Calculations on zinc silicate phase III with HSE06 yield an electronic permittivity of 2.86, a refractive index of 1.69, a birefringence of 0.014, a reflectance below the gap of 0.066 and an electronic polarisability of 7.91 Å³ per formula unit. Measurements on Zn2SiO4 (rhombohedral, R-3) find a size of the birefringence of 0.02. Measurements on Zn2SiO4 (willemite, R-3) find a refractive index of 1.691 (at 589 nm).
Calculations on rhombohedral Zr$_3$InF$_{15}$ (R$\bar{3}$c) with r²SCAN yield an electronic permittivity of 2.63, an ionic permittivity of 7.00, a refractive index of 1.62, a birefringence of 0.000, a reflectance below the gap of 0.056 and an electronic polarisability of 19.8 Å³ per formula unit.
Calculations on monoclinic V$_4$MnNiO$_{12}$ (C2) with HSE06 yield an electronic permittivity of 4.11, a refractive index of 2.03, a birefringence of 0.051, a reflectance below the gap of 0.115 and an electronic polarisability of 29.6 Å³ per formula unit.
With HSE06, we obtain for orthorhombic silver tricyanomethanide (Ima2) an electronic permittivity of 3.18, a refractive index of 1.78, a birefringence of 0.319, a reflectance below the gap of 0.079 and an electronic polarisability of 11.9 Å³ per formula unit.
With HSE06, we obtain for tetragonal potassium tetrafluorozincate (I4/mmm) an electronic permittivity of 2.03, a refractive index of 1.43, a birefringence of 0.005, a reflectance below the gap of 0.031 and an electronic polarisability of 6.54 Å³ per formula unit.
With HSE06, we obtain for AgGeTaO5 (C2/c) an electronic permittivity of 3.97, a refractive index of 1.99, a birefringence of 0.076, a reflectance below the gap of 0.110 and an electronic polarisability of 12.5 Å³ per formula unit.
With HSE06, we obtain for trigonal Zn$_4$CdSe$_5$ (P3m1) an electronic permittivity of 6.01, a refractive index of 2.45, a birefringence of 0.038, a reflectance below the gap of 0.177 and an electronic polarisability of 35.7 Å³ per formula unit.
Calculations on Sr3Fe3N5 (P-1) with HSE06 yield an electronic permittivity of 7.12, a refractive index of 2.67, a birefringence of 0.195, a reflectance below the gap of 0.207 and an electronic polarisability of 26.1 Å³ per formula unit.
Calculations on monoclinic CsH$_5$P$_2$O$_6$ (C2/c) with HSE06 yield an electronic permittivity of 2.23, a refractive index of 1.49, a birefringence of 0.040, a reflectance below the gap of 0.039 and an electronic polarisability of 13.0 Å³ per formula unit.
With PBEsol+U, we obtain for rhodochrosite (manganese carbonate) (R$\bar{3}$c) an electronic permittivity of 3.34, an ionic permittivity of 6.19, a refractive index of 1.83, a birefringence of 0.235, a reflectance below the gap of 0.086 and an electronic polarisability of 5.39 Å³ per formula unit. In experiments on it, the refractive index is 1.738 (calcite type, geometric mean of ordinary (twice) and extraordinary indices) and the size of the birefringence is 0.22 (rhodochrosite, at 589 nm).
Calculations on orthorhombic C$_4$H$_4$AgF$_4$N$_2$NbO (Cmce) with r²SCAN and r²SCAN+rVV10 yield an electronic permittivity of 2.92, an ionic permittivity of 4.24, a refractive index of 1.71, a birefringence of 0.119, a reflectance below the gap of 0.068 and an electronic polarisability of 18.7 Å³ per formula unit.
Calculations on alpha-Y$_2$NCl$_3$ with HSE06 yield an electronic permittivity of 3.86, a refractive index of 1.97, a birefringence of 0.085, a reflectance below the gap of 0.106 and an electronic polarisability of 15.3 Å³ per formula unit.
Calculations on triclinic Te$_2$O$_3$F$_2$ (P$\bar{1}$) with r²SCAN and r²SCAN+rVV10 yield an electronic permittivity of 4.02, an ionic permittivity of 10.9, a refractive index of 2.00, a birefringence of 0.161, a reflectance below the gap of 0.112 and an electronic polarisability of 11.9 Å³ per formula unit.
With r²SCAN+U and HSE06, we obtain for rhombohedral WScSr$_2$O$_6$ (R$\bar{3}$) an electronic permittivity of 5.16, an ionic permittivity of 22.3, a refractive index of 2.27, a birefringence of 0.030, a reflectance below the gap of 0.151 and an electronic polarisability of 17.9 Å³ per formula unit.
Calculations on monoclinic Bi$_3$Se$_5$O$_{14}$F (P2$_1$) with r²SCAN yield an electronic permittivity of 3.89, an ionic permittivity of 11.3, a refractive index of 1.97, a birefringence of 0.061, a reflectance below the gap of 0.107 and an electronic polarisability of 44.0 Å³ per formula unit.
With r²SCAN+U and HSE06, we obtain for monoclinic FeMgP$_4$O$_{12}$ (C2/c) an electronic permittivity of 2.54, an ionic permittivity of 3.05, a refractive index of 1.59, a birefringence of 0.018, a reflectance below the gap of 0.052 and an electronic polarisability of 17.5 Å³ per formula unit.
Calculations on tetragonal Ba$_4$Sb$_2$O (I4mm) with r²SCAN and r²SCAN+rVV10 yield an electronic permittivity of 7.94, an ionic permittivity of 14.1, a refractive index of 2.82, a birefringence of 0.077, a reflectance below the gap of 0.227 and an electronic polarisability of 42.0 Å³ per formula unit.
Calculations on monoclinic copper(II) hydrogen selenite (P2$_1$/c) with r²SCAN and HSE06 yield an electronic permittivity of 3.07, an ionic permittivity of 2.54, a refractive index of 1.75, a birefringence of 0.164, a reflectance below the gap of 0.075 and an electronic polarisability of 13.5 Å³ per formula unit.
Calculations on tetragonal Zr$_4$O$_5$N$_2$ (I4cm) with r²SCAN yield an electronic permittivity of 5.98, an ionic permittivity of 20.9, a refractive index of 2.44, a birefringence of 0.002, a reflectance below the gap of 0.176 and an electronic polarisability of 19.6 Å³ per formula unit.
With HSE06, we obtain for monoclinic MoNdBO$_6$ (P2$_1$/c) an electronic permittivity of 3.68, a refractive index of 1.92, a birefringence of 0.042, a reflectance below the gap of 0.099 and an electronic polarisability of 12.7 Å³ per formula unit.
Calculations on orthorhombic AlScCa$_2$S$_5$ (Cmc2$_1$) with HSE06 yield an electronic permittivity of 5.22, a refractive index of 2.28, a birefringence of 0.056, a reflectance below the gap of 0.153 and an electronic polarisability of 26.5 Å³ per formula unit.
With HSE06, we obtain for triclinic TiHf$_3$O$_8$ (P$\bar{1}$) an electronic permittivity of 4.66, a refractive index of 2.16, a birefringence of 0.090, a reflectance below the gap of 0.135 and an electronic polarisability of 17.5 Å³ per formula unit.
Calculations on tetragonal La$_2$SeSF$_2$ (P4mm) with HSE06 yield an electronic permittivity of 5.25, a refractive index of 2.29, a birefringence of 0.251, a reflectance below the gap of 0.154 and an electronic polarisability of 16.7 Å³ per formula unit.
Calculations on monoclinic calcium pyrotantalate (C2/m) with r²SCAN yield an electronic permittivity of 3.20, a lowest optical vibration at Γ of 70 cm⁻¹ and a highest vibration at Γ, with the longitudinal shift of 950 cm⁻¹.
With HSE06, we obtain for Ba3P2S8 (P-3m1) an electronic permittivity of 4.67, a refractive index of 2.16, a birefringence of 0.026, a reflectance below the gap of 0.135 and an electronic polarisability of 43.3 Å³ per formula unit.
With HSE06, we obtain for orthorhombic NbBi$_3$O$_7$ (C222$_1$) an electronic permittivity of 5.89, a refractive index of 2.43, a birefringence of 0.056, a reflectance below the gap of 0.173 and an electronic polarisability of 24.2 Å³ per formula unit.
With r²SCAN and r²SCAN+rVV10, we obtain for rhombohedral ZnIn2S4 (R3m) an electronic permittivity of 6.80, an ionic permittivity of 5.08, a refractive index of 2.61, a birefringence of 0.122, a reflectance below the gap of 0.199 and an electronic polarisability of 25.0 Å³ per formula unit. In experiments on ZnIn2S4 (R3m), the refractive index is 2.5 (single crystal, at 480 nm, interference fringes at 10 micrometre wavelength). In experiments on ZnIn2S4 (layered), the electronic permittivity is 6 (in the basal plane, 300 K, infrared).
With r²SCAN, we obtain for Na2OsO4 (P-62m) (remark: has imaginary modes) an electronic permittivity of 4.66, a refractive index of 2.16, a birefringence of 0.512, a reflectance below the gap of 0.135, an electronic polarisability of 10.8 Å³ per formula unit and a highest polar longitudinal frequency of 854 cm-1.
With PBE, we obtain for monoclinic TaAlCa$_2$O$_6$ (P2$_1$/c) an electronic permittivity of 4.31.
With r²SCAN+U and HSE06, we obtain for trigonal GaInMnF$_6$ (P312) an electronic permittivity of 2.43, an ionic permittivity of 9.70, a refractive index of 1.56, a birefringence of 0.001, a reflectance below the gap of 0.048 and an electronic polarisability of 11.5 Å³ per formula unit.
With r²SCAN, we obtain for Ta9O21(PO4) (I-4) an electronic permittivity of 4.46, a refractive index of 2.11, a birefringence of 0.032, a reflectance below the gap of 0.128, an electronic polarisability of 59.7 Å³ per formula unit and a highest polar longitudinal frequency of 1120 cm-1.
With r²SCAN, we obtain for Sr3P2 (I-42d) an electronic permittivity of 8.11.